Calculated properties

KCdCl₃ (potassium trichlorocadmate) [Pnma] was studied in r2SCAN+rVV10, where its incompressibility equals 27 GPa. Experimentally, AgTe (Pnma) has a volume of 25.74 Å³/atom (diffraction). Within the learned potential PET-MAD, at its own relaxed structure and not DFT's, AgTe [P1̄] is found to have a mean atomic volume of the MLFF-optimized structure of 27.84 Å³/atom, a formation energy from a machine learning potential at its own optimized geometries of -0.047 eV/atom and a MLIP energy above competing phases (MLIP-relaxed structures) of 37 meV atom⁻¹. Within DFT (r2SCAN), Ta2Mo3 [R-3m] is found to have an imaginary dielectric function ε_2 (interband only) at 0.5 eV of 59, an imaginary dielectric function ε_2 (interband only) at 0.75 eV of 37, an imaginary dielectric function ε_2 (interband only) at 1 eV of 44, an imaginary dielectric function ε_2 (interband only) at 1.25 eV of 47, an imaginary dielectric function ε_2 (interband only) at 1.5 eV of 33 and an imaginary dielectric function ε_2 (interband only) at 2 eV of 25. Within DFT (PBEsol), Zn₃Se₂Te [Imm2] ((001)-plane biaxial strain: +3%) is found to have a lowest zone-centre optic mode frequency (negative when imaginary) of 60.41 cm⁻¹. Within HISS, the (010) surface of LiSnBr3 [P21/m] (4.3 Å film) is found to have a CBM depth below vacuum of 2.65 eV. Within DFT (r2SCAN), RuAsTe [P2₁/c] (temp. 600 K) is found to have a lattice thermal conductivity of 11 W m⁻¹ K⁻¹, a phonon thermal conductivity of the isotopically pure crystal of 11 W m⁻¹ K⁻¹, a lattice thermal conductivity κ_L for 100 nm grains of 7.1 W m⁻¹ K⁻¹, a thermal diffusivity of the lattice of 5.4 mm²/s, an isochoric heat capacity per unit volume of 2.04 MJ/(m³ K) and a heat-capacity-weighted anharmonic linewidth (% of frequency) of 0.48. When KMgBi (P4/nmm) is measured, the band gap is 0.02 eV (single crystal, 5.2 K, scanning tunnelling spectroscopy). Within hybrid DFT (HSE06), KMgBi [P4/nmm] is found to have a calculated VBM–CBM gap of 0.98 eV. Within HSE06 with spin–orbit coupling, electrons in Mg4ZrN4 [P-1] is found to have a Seebeck coefficient α for a doping density of 1e+18/cm³ at 300 K of -366 uV/K, a Seebeck coefficient α for a doping density of 1e+19/cm³ at 300 K of -179 uV/K and a Seebeck coefficient α for a doping density of 1e+20/cm³ at 300 K of -53 uV/K. Within r2SCAN+U shifted to the HSE06 gap, CaMn2Si4O12 [P1] is found to have a n(0) of 1.77, an ε_∞ of 3.15, a refractive index at 589 nm of 1.83, a long-wavelength birefringence of 0.144, a Δn(589 nm) of 0.188 and a direct absorption edge (α = 1 μm⁻¹) of 2.62 eV. In₂Pd₃Sr [P6/mmm] was studied in DFT (r2SCAN), where its resistivity–mean free path product along the worst axis equals 64.6 ×10⁻¹⁶ Ω m². BaHfP₂O₈ [C2/m] was studied in hybrid DFT (HSE06), where its calculated lowest direct bandgap equals 6.91 eV, its calculated E_g^SOC equals 6.81 eV and its calculated direct band gap with SOC equals 6.90 eV. SnBa₄P [P4/mmm] was studied in DFT (r2SCAN) (remark: metallic, and in good metals electrons carry most of the heat), where its ratio of bulk to shear moduli (K/G) equals 2.26, its longitudinal acoustic velocity equals 3.01 km s⁻¹, its shear sound velocity equals 1.59 km s⁻¹, its Debye velocity equals 1.77 km s⁻¹, its T_Debye equals 151 K and its lower limit of lattice thermal conductivity equals 0.28 W m⁻¹ K⁻¹. In experiments on SiO2 (P42/mnm), the highest zone-centre phonon is 966.2 cm⁻¹ (Raman). SiO₂ (silicon(IV) oxide) [C2] was studied in HISS (remark: without LO-TO splitting), where its highest optical phonon frequency at Γ equals 1263 cm⁻¹. GeTe (germanium(II) telluride) [Pnma] was studied in HSE06 with spin–orbit coupling, where its equilibrium electron-hole pair density of the undoped crystal at 300 K equals 1.2e+15 cm^-3, its equilibrium electron-hole pair density of the undoped crystal at 600 K equals 3.6e+17 cm^-3 and its equilibrium electron-hole pair density of the undoped crystal at 900 K equals 3.3e+18 cm^-3. Within r2SCAN+rVV10, Cmcm Pd3S(001) on I-42d CuBS2(110) is found to have a d_min (film–substrate) of 2.15 Å and an interface dipole of 0.13 eV. Ba₆Ca₆MgC₁₃O₃₉ [R3] was studied in DFT (r2SCAN), where its avg. Bader charge (Ba) equals 1.68 e, its avg. Bader charge (Ca) equals 1.67 e, its avg. Bader charge (Mg) equals 1.79 e, its avg. Bader charge (C) equals 2.35 e and its avg. Bader charge (O) equals -1.35 e. The (011) facet of TiUBaO₆ [P2₁/c] (outermost layer Ba, subsurface O, O and TiO) was studied in DFT (r2SCAN), where its perpendicular relaxation of the outermost barium atoms away from the slab's central plane equals -0.49 Å. Within HSE06+D3(BJ), C₁₀H₈N₂O₂Se [P1̄] is found to have a formation energy per atom of -0.02 eV/atom. Within DFT (r2SCAN), Ru₃ZrB₂ [P6/mmm] is found to have an absorption cross section per particle volume (C_abs/V) for a small sphere immersed in water, 400 to 700 nm of 12 μm²/μm³ and an absorption cross section per particle volume (C_abs/V) for a small sphere immersed in water, 700 to 1350 nm of 5.8 μm²/μm³. Zr₂₅Ge₆N₈Te₄ [C2/m] was studied in DFT (r2SCAN), where its V/N equals 18.5 Å³/atom. Within r2SCAN+rVV10, AuGe₂Te₂ [C2/c] is found to have a wavelength of the reflectance dip of 720 nm and a reflectance at the dip of 47 %. AlAuY [Pnma] was studied in DFT (r2SCAN), where its upper limit of the phonon spectrum equals 304 cm⁻¹, its DOS-weighted average phonon frequency ω_av equals 154 cm⁻¹, its Debye temperature θ_D from the average phonon frequency equals 296 K, its width of the largest phonon bandgap equals 50 cm⁻¹, its ZPE equals 28.7 meV atom⁻¹ and its mass-specific isochoric heat capacity at 298 K equals 0.226 J/g·K. Within BEEF-vdW, on RPBE's structures, the (001) facet of Al₂Mo₃Si₄ [C2] (slab: large) is found to have an E_ads of H₂O (BEEF-vdW) of -0.58 eV, an E_ads of NH₃ (BEEF-vdW) of -1.01 eV and a BEEF-vdW adsorption energy of H₂O relative to that of NH₃ of 0.431 eV. Within DFT (r2SCAN), SnPdLa [P6̄2m] is found to have an electron–phonon mass-enhancement parameter λ of 0.17, a relative contribution of the three lowest phonon branches to λ of 23 %, a superconducting T_c of 0.00 K, a superconducting Tc from anisotropic theory of 0.00 K, a renormalized Sommerfeld coefficient γ_0(1 + λ_ep) of 2.0 mJ/(K² mol of formula units) and an electronic density of states N(E_F) for both spin directions of 0.24 per eV per atom. Within r2SCAN+rVV10, HfPm₂Cs₂Te₆ [C2/m] (remark: 4f levels left out) is found to have an E_hull of 28 meV atom⁻¹, a ρ of 5.50 g/cm^3 and a heat of formation with spin-orbit effects included of -1.451 eV/atom. Ir₃RhK₄Se₈ [R3̄m] was studied in DFT (r2SCAN), where its Rh-site V_zz equals 2.52 ×10²¹ V/m² and its η_Q(Rh) equals 0.00. NbSe₃ (niobium triselenide) [P2₁/m] was studied in r2SCAN+rVV10, where its closest Se–Se contact distance equals 2.38 Å and its distance between the nearest niobium and selenium atoms equals 2.63 Å. CdV2Te4 [C2/m] was studied in DFT (r2SCAN), where its magnetic moment per atom equals 0.57 μB per atom. Within r2SCAN+rVV10, SnLu₂At₂ [R3̄m] is found to have an avg. Bader charge (Lu) of 1.67 e, an avg. Bader charge (Sn) of -2.00 e and an avg. Bader charge (At) of -0.67 e. Within DFT (r2SCAN), YMg5Pd2 [Immm] is found to have a distance between the nearest magnesium and palladium atoms of 2.69 Å and a distance between the nearest yttrium and palladium atoms of 3.03 Å. Within DFT (r2SCAN), the (111) facet of PtRuCoNb [Pmmm] (outermost layer PtRuCoNb, subsurface PtRuCoNb) is found to have an isotropic surface stress f (tensile positive) of 2.3 N/m. Within hybrid DFT (HSE06), C₃₂H₂₂O₂ [P1̄] is found to have a calculated lowest direct bandgap of 1.98 eV and a calculated E_g^SOC of 1.94 eV.